First-principles data

r2SCAN+rVV10 predicts that La₃GaP₄ (#160) has a volume of 26.3 Å³/atom. DFT-r2SCAN gives CuInMo₂O₈ (#15) (for T = 300 K) a lattice thermal conductivity within one 100 nm grain (a) of 2.4 W/(m K), a lattice thermal conductivity within one 100 nm grain (b) of 1.6 W/(m K) and a lattice thermal conductivity within one 100 nm grain (c) of 4.2 W/(m K). HSE06+SOC gives electrons in SrSnSeS (Pmm2) a highest power factor over relaxation time (with a coefficient of at least 100 microvolt per K, 300 K) of 2.0 ×10¹⁰ W/(m K² s), a highest power factor over relaxation time (with a coefficient of at least 100 microvolt per K, 600 K) of 7.2 ×10¹⁰ W/(m K² s) and a highest power factor over relaxation time (with a coefficient of at least 100 microvolt per K, 900 K) of 18 ×10¹⁰ W/(m K² s). DFT-r2SCAN gives BaSi(AsO₄)₂ (#12) a field gradient Vzz (Ba) of -12.5 ×10²¹ V/m², a field gradient's asymmetry (Ba) of 0.21, a quadrupole coupling size (Ba) of 71.3 MHz, a highest NQR line (Ba) of 35.9 MHz, a field gradient Vzz (Si) of -1.39 ×10²¹ V/m² and a field gradient's asymmetry (Si) of 0.33. DFT-r2SCAN predicts that Sc₃NiPt₂ (#123) has a width of hyperbolic range of 0.00 eV and a mean interband ε2 from 800 to 2500 nm of 11. r2SCAN with HSE06 band edges predicts that aluminum replacing silicon in diopside (calcium magnesium disilicate) (at the chemical potential limit most favorable to the defect) has a formation energy with Fermi level at valence band top (charge +2) of 0.84 eV, a formation energy with Fermi level at valence band top (charge 0) of 1.96 eV and a formation energy with Fermi level at valence band top (charge -1) of 3.48 eV. Experiment gives GdPd (Cmcm) a formation enthalpy of -165.2 kJ/mol (powder, direct synthesis calorimetry). DFT-r2SCAN gives GdPd (#63) an energy of formation of -0.85 eV/atom. r2SCAN+SOC gives Li₂PbMg₃O₆ (#12) a r2SCAN gap with the coupling of 2.64 eV. r2SCAN+rVV10 gives AlB2-type YSi₂(10-11)/tetragonal Ba₂SnO₄(001), lattice match 2 (remark: this method failed a lab check: work of separation) a work of separation of 0.655 J/m². RPA+ on HSE06's orbitals gives interstitial hydrogen (Hᵢ) diffusion in cuprite red copper oxide (singly negative) (remark: The lowest form's or the saddle's largest moves, in the smaller cell and then in HSE06, add up to over 0.8 Å, so HSE06's value is less sure; this method missed its lab check) a migration barrier (in all three dimensions) of 0.18 eV. DFT-r2SCAN gives SrCu₆Al (#71) a reflectance (450 nm) of 59 %, a reflectance (550 nm) of 67 %, a reflectance (633 nm) of 75 % and a reflectance (650 nm) of 76 %. PET-OMat-S (machine-learned potential) predicts that NaLi₂AcSb₂ (#164) (remark: without LO-TO splitting) has a top optical phonon of 319 cm-1.